First-principles data

1. TiMoPt2 (space group P4/mmm): r2SCAN meta-GGA volume 15.1 A^3/atom
2. cubic BaCaTaNbO6 (space group F-43m, cubic), uniaxial strain ∥ [001]: +1%: SOGGA volume 13.1 A^3/atom
3. rhombohedral Y2TeSe (space group R3m, rhombohedral), uniaxial strain ∥ [11-20]: -0.75%: PET-OMat-S (machine-learned potential) volume 26.6 A^3/atom
4. tetragonal YOBr (yttrium oxide bromide) (space group P4/nmm, tetragonal): PET-MAD-S 1.6 (machine-learned potential) volume 20.6 A^3/atom
5. YScSe (space group P4/nmm), +0.8% biaxial strain in the (001) plane: r2SCAN meta-GGA volume 22.2 A^3/atom
6. MgNiZrO4 (space group P4/nmm): r2SCAN+U volume 10.7 A^3/atom
7. hexagonal WRe2Ni9 (space group P6_3/mmc, hexagonal): r2SCAN meta-GGA volume 11.5 A^3/atom
8. MoS (space group Pm): r2SCAN+rVV10 volume 17.1 A^3/atom
9. orthorhombic CHCl3 (trichloromethane) (space group Pnma, orthorhombic): r2SCAN+rVV10 volume 19.4 A^3/atom [experimental value: volume = 20.42 Å³/atom (120 K, diffraction)]
10. rhombohedral Zr4N3 (space group R3m, rhombohedral), under biaxial strain of -0.8% in the (0001) plane: DFT-LDA volume 13.1 A^3/atom
11. cubic disodium molybdate: r2SCANh volume 13.2 A^3/atom [experimental value: volume = 13.50 Å³/atom (298 K, diffraction)]
12. rhombohedral Cs2SN2 (space group R-3m, rhombohedral): HSE06 hybrid DFT volume 30.0 A^3/atom